According to PET-MAD, harmonic, at constant volume, on a structure that the potential relaxed and DFT didn't, BiScSnO5 [P21/c, no. 14] has a harmonic heat capacity at 298 K by a learned potential of 157.6 J/(mol K).
At the r²SCAN level, Y3GaO6 [R3, no. 146] shows a mean linear thermal expansion coefficient at 300 K of 6.362 10⁻⁶/K, a mean Grüneisen parameter at 300 K of 1.119, a heat capacity at constant pressure at 300 K of 202.2 J/(mol K) and an entropy at 298.15 K of 201.7 J/(mol K). In experiments on Y3GaO6 (Cmc21), the linear thermal expansion coefficient is 10.7 10⁻⁶/K (polycrystal, 69.98% dense, 295 to 1273 K, dilatometry).
According to r²SCAN, Mn2Ru4GaGe [R-3m, no. 166] has an energy above hull of 0.0 meV/atom, a cohesive energy of 5.15 eV/atom, a states at Fermi level of 0.53 per eV per atom, an unenhanced Sommerfeld coefficient of 10.08 mJ/(mol K²) and a density of 10.28 g/cm³.
At the r²SCAN level, Nb2AlC MAX phase [P63/mmc, no. 194] shows a superconducting gap of 0.021 meV, a London penetration depth of 48 nm, a coherence length of 4300 nm, a Sommerfeld coefficient with phonon enhancement of 4.9 mJ/(K² mol of formula units), a states of both spins at Fermi level of 0.39 per eV per atom and a plasma energy of 4.8 eV. Measurements on it find a Sommerfeld coefficient of 6 mJ/(mol K²) (MAX phase, low-temperature heat capacity).
At the r²SCAN+rVV10 level, Tl2Sn3Te4 [C2/m] shows an energy above hull of 42 meV/atom, a cohesive energy of 3.05 eV/atom, a states at Fermi level of 0.018 per eV per atom, an unenhanced Sommerfeld coefficient of 0.36 mJ/(mol K²), a density of 6.88 g/cm³ and a formation energy with spin-orbit coupling of -0.234 eV/atom.
At the r²SCAN+rVV10 level, LaBiS3 [P21/m] shows an isochoric heat capacity (50 K) of 40.5 J/(mol K), an isochoric heat capacity (100 K) of 81.0 J/(mol K), an isochoric heat capacity (200 K) of 110.0 J/(mol K), an isochoric heat capacity (298 K) of 117.5 J/(mol K), an isochoric heat capacity (600 K) of 123.0 J/(mol K) and an isochoric heat capacity (1000 K) of 124.0 J/(mol K).
According to r²SCAN+rVV10, Ag2SnSeS2 [Cmc21] has an isochoric heat capacity (50 K) of 64.8 J/(mol K), an isochoric heat capacity (100 K) of 101.4 J/(mol K), an isochoric heat capacity (200 K) of 131.4 J/(mol K), an isochoric heat capacity (298 K) of 140.4 J/(mol K), an isochoric heat capacity (600 K) of 147.0 J/(mol K) and an isochoric heat capacity (1000 K) of 148.8 J/(mol K).
At the PBEsol+DMFT level, CoSi [C2/m] shows an electronic heat capacity coefficient γ of 4.764 mJ/(mol K²). When CoSi (P213) is measured, the Sommerfeld coefficient is 1.3 mJ/(mol K²).
At the r²SCAN+U level, Cr3B7O13I [F-43c] shows an isochoric heat capacity (50 K) of 31 J/(mol K), an isochoric heat capacity (100 K) of 101 J/(mol K), an isochoric heat capacity (200 K) of 228 J/(mol K), an isochoric heat capacity (298 K) of 326 J/(mol K), an isochoric heat capacity (600 K) of 487 J/(mol K) and an isochoric heat capacity (1000 K) of 552 J/(mol K).
At the r²SCAN+rVV10 level, LaAgMgTe3 [P21/m, no. 11] shows an isochoric heat capacity (50 K) of 75.6 J/(mol K), an isochoric heat capacity (100 K) of 120.6 J/(mol K), an isochoric heat capacity (200 K) of 141.0 J/(mol K), an isochoric heat capacity (298 K) of 145.8 J/(mol K), an isochoric heat capacity (600 K) of 148.8 J/(mol K) and an isochoric heat capacity (1000 K) of 149.4 J/(mol K).
According to r²SCAN, CaPd2Zn2 [I4/mmm, no. 139] has an energy above hull of 34 meV/atom, a cohesive energy of 3.25 eV/atom, a states at Fermi level of 0.33 per eV per atom, an unenhanced Sommerfeld coefficient of 3.95 mJ/(mol K²) and a density of 6.89 g/cm³.
According to PBEsol+DMFT, L12 Pd3Sn [Pm-3m] (-0.75% biaxial strain in the (111) plane) has an electronic heat capacity coefficient γ of 1.504 mJ/(mol K²).
According to PBEsol+DMFT, ScNbZn4 [F-43m] has an electronic heat capacity coefficient γ of 34.218 mJ/(mol K²).
According to r²SCAN, LaSbF8 [P21/m, no. 11] has a vibrational entropy (50 K) of 33 J/(mol K), a vibrational entropy (100 K) of 89 J/(mol K), a vibrational entropy (200 K) of 189 J/(mol K), a vibrational entropy (298 K) of 267 J/(mol K), a vibrational entropy (600 K) of 423 J/(mol K) and a vibrational entropy (1000 K) of 547 J/(mol K).
According to PBEsol+DMFT, Ni3Tl2SeS [R3m, no. 160] (in the unit cell of Pd3Tl2SeS) has an electronic heat capacity coefficient γ of 20.286 mJ/(mol K²).
At the r²SCAN level, alpha-iron disilicide (FeSi2) shows a vibrational entropy (50 K) of 1.2 J/(mol K), a vibrational entropy (100 K) of 9.3 J/(mol K), a vibrational entropy (200 K) of 35.1 J/(mol K), a vibrational entropy (298 K) of 57.9 J/(mol K), a vibrational entropy (600 K) of 105.0 J/(mol K) and a vibrational entropy (1000 K) of 142.2 J/(mol K). When FeSi2 (beta-lebanite, Cmce) is measured, the standard entropy is 55.65 J/(mol K).